Simulation summary

formula; symmetry; system; functional; remark; result; experiment
Ni3Tl2Se2; R-3m; -; r2SCAN; -; formation energy -0.23 eV/atom; -
monoclinic Ta3NbS8; #12; P_S center (site 3 of 4), doped with 12.5% phosphorus; PBE+SOC; -; density of states within about 0.4 eV of the Fermi level 0.437 states/eV per atom; -
tetragonal PrW4C4; #87; -; PBEsol, quasi-harmonic to first order; -; "mean linear thermal expansion at 300 K by PBEsol 4.2 10⁻⁶/K; mean linear thermal expansion from 300 to 1000 K by PBEsol 5.1 10⁻⁶/K; mean Grüneisen parameter at 300 K by PBEsol 1.17; thermal pressure coefficient at 300 K by PBEsol 2.93 MPa/K"; -
hexagonal BaBi2O6; #193; -; r²SCANh; -; "theoretical least direct gap 2.95 eV; density 6.95 g/cm³; energy above competing phases -6 meV/atom"; BaBi2O6 (P-31m): optical gap 1.93 eV (diffuse reflectance)
rhombohedral PbSnF6; #148; -; PBE; -; formation energy -2.42 eV/atom; -
tetragonal Mn2CoAl3; #123; -; r2SCAN; -; formation energy -0.38 eV/atom; -
orthorhombic LaCoGe; #62; -; r2SCAN; -; net magnetic moment 0.00 μB/atom; -
rhombohedral KMnCl4; #148; -; r2SCAN; -; "largest atomic moment 3.62 μB; magnetisation 0.29 T; lead of parallel spins over the best other order 1 meV per magnetic atom"; -
monoclinic MoNiAs2; #11; -; r2SCAN; -; "density 8.30 g/cm³; energy above competing phases 40 meV/atom; cohesive energy 4.28 eV/atom; states at Fermi level 0.52 per eV per atom"; -
CsCoFeO4; R3; -; HSE06; -; formation energy -1.43 eV/atom; -
trigonal Sn4S5Se3; #156; Va_S (q = 0) center (site 1 of 5), 36-atom supercell; HSE06; -; "theoretical widest gap near the Fermi level 1.286 eV; theoretical gap between filled and empty levels 1.286 eV"; undoped SnS1.25Se0.75 (alloy, P-3m1): optical gap 1.71 eV (300 K, piezoreflectance)
orthorhombic KCuZnHfSe4; #40; -; r²SCAN+rVV10; -; volume 27.0 Å³/atom; -
monoclinic InGaSi2S2; #11; -; HSE06; -; net magnetic moment 0.00 μB/atom; -
orthorhombic TiVO4; #26; -; r²SCAN+U; -; "density 4.08 g/cm³; energy above competing phases 64 meV/atom"; -
rhombohedral thallium indium disulfide; #166; -; r2SCAN; -; "density 6.56 g/cm³; energy above competing phases -32 meV/atom; cohesive energy 3.30 eV/atom"; -
CaNb2O6; P-3; -; HSE06; -; volume 13.3 Å³/atom; CaNb2O6 (Pbcn): volume 12.41 Å³/atom (diffraction)
aluminum antimonide; -; -; PBEsol on HSE06 bands + SOC; -; "electron mobility at 300 K (mean over directions) 344.9 cm²/(V s); hole mobility at 300 K (mean over directions) 466.8 cm²/(V s)"; electron mobility 200 cm²/(V s) (cubic, 300 K), hole mobility 0.04 m²/(V s) (zincblende, 298 K)
trigonal LaAl2Ge2; #164; uniaxial strain ∥ [0001]: -2%; PBEsol; -; "lattice constant a 4.312 Å; lattice constant c 6.793 Å; density 5.133 g/cm³; mean distance to the nearest neighbour 2.650 Å; shortest distance from La to its first shell of neighbours 3.082 Å; longest distance from La to its first shell of neighbours 3.082 Å"; unstrained LaAl2Ge2 (P-3m1): a = 4.297, c = 7.013 Å (diffraction)
α-nickel(II) sulfide; -; -; r2SCAN; -; "resistivity times mean free path, ρλ (in the basal plane) 15.59 10⁻¹⁶ Ω m²; resistivity times mean free path, ρλ (along c) 7.328 10⁻¹⁶ Ω m²"; -
hexagonal LiMg; #187; -; PBE; -; volume 21.3 Å³/atom; -
rhombohedral AgScSe2; #166; temperature: 600, bands: hse06, carriers: electrons, doping: 19; perturbation theory (r²SCAN); -; electronic permittivity, as AMSET was given it 9.3; -
MnB; Cmcm; -; r2SCAN; -; net magnetic moment 1.04 μB/atom; saturation moment per atom 0.77 μB (10 K, vibrating-sample magnetometry)
tetragonal YPd2Ga2; #139; -; r2SCAN; -; "density 8.06 g/cm³; cohesive energy 4.42 eV/atom; states at Fermi level 0.65 per eV per atom"; -
tetragonal MoWAl6; #123; -; PBEsol; without LO-TO splitting; highest zone-center phonon frequency 383 cm-1; -